{"formula": "RbAlTi3O8", "sg": "No. 8", "xc": "r2SCAN", "nearest-neighbour bond length d(Ti–O) [Å]": 1.85, "nearest-neighbour bond length d(Al–O) [Å]": 1.86, "nearest-neighbour spacing d(Rb–Rb) [Å]": 2.96}
{"formula": "ScMg2Pt", "sg": "No. 63", "xc": "r2SCAN", "Sc 3d contribution to N(EF) in states per eV per Sc atom": 0.93, "Pt 5d contribution to N(EF) in states per eV per Pt atom": 0.13}
{"formula": "VPd3/AlN(000-1) contact", "xc": "r2SCAN", "γ_int [J/m²]": 1.89}
{"formula": "Sr2PtO4", "sg": "No. 65", "xc": "HSE06", "remark": "doubtful: it includes the strain energy of another functional's geometry", "heat of formation [eV/atom]": -1.93}
{"formula": "tetragonal BaTe2(101) on orthorhombic LaYO3(110)", "xc": "r²SCAN+rVV10", "interfacial work of separation [J/m²]": 0.93, "shortest film–substrate distance [Å]": 2.51, "interface dipole [eV]": 1.40}
{"formula": "CaPdSeO6", "sg": "No. 149", "xc": "r2SCAN", "NLO coefficient d_powder [pm/V]": 12.7, "largest nonlinear optical coefficient d with fundamental and second harmonic polarised in the same direction [pm/V]": 18.4, "Miller's delta [pm/V]": 0.209}
{"formula": "SnGe6Si", "sg": "No. 82", "case": "Pb_Ge (site 2 of 3), substitution level 1/24", "xc": "r2SCAN", "calculated E_LUMO − E_HOMO [eV]": 0.122}
{"formula": "Y2Ir3PtAl4", "sg": "P-4m2", "xc": "r2SCAN", "resistivity × MFP, worst axis [×10⁻¹⁶ Ω m²]": 21.8}
{"formula": "AuIn11Si12Se36", "sg": "No. 1", "xc": "HSE06+D3", "calculated band gap Eg [eV]": 0.98}
{"formula": "cubic Y2O3", "case": "W_Y (site 2 of 2), substitution level 1/16", "xc": "PBEsol+SOC", "total spin moment ms of the cell [μB]": 2.933, "maximum absolute local orbital moment [μB]": 0.283}
{"formula": "Ti3NiIr2InAl2", "sg": "No. 38", "xc": "r2SCAN", "bare intraband plasma frequency ħω_p [eV]": 1.39, "minimum unscreened ħω_p over polarizations [eV]": 0.84, "energy of the lowest-lying plasmon [eV]": 14.78, "solar absorptance αs (opaque) [%]": 42, "visible transmittance T_vis at a film thickness of 10 nm [%]": 19, "spectral extent of optical hyperbolicity [eV]": 0.00}
{"formula": "FeNi2", "sg": "No. 141", "experimental value": "FeNi2 (alloy, Fm-3m): saturation moment per atom = 1.444 μB (2 K, SQUID)", "xc": "r²SCAN+SOC", "magnetocrystalline anisotropy constant [MJ/m³]": -0.28, "MAE [meV per magnetic atom]": -0.019, "spin magnetization μ₀M [T]": 1.58}
{"formula": "Ca2RuGaN", "sg": "P4/mmm", "xc": "r2SCAN", "remark": "without LO-TO splitting", "ω_max(Γ) [1/cm]": 708}
{"formula": "Ca3Mg2Zn", "sg": "No. 123", "xc": "r2SCAN", "electronic DOS at the Fermi energy [per eV per atom]": 0.72}
{"formula": "ScIn2AlN4", "sg": "No. 65", "case": "-3% strain applied along the [001] axis", "xc": "r2SCAN", "unit cell dimension a [Å]": 6.359, "length of lattice vector b [Å]": 9.084, "c [Å]": 3.096, "density [g/cm^3]": 6.641, "average nearest-neighbour interatomic distance [Å]": 2.186, "shortest N nearest-neighbour distance [Å]": 2.145}
{"formula": "Cs2Te2", "sg": "No. 55", "xc": "r²SCAN+rVV10", "mean atomic volume [Å³ per atom]": 43.8}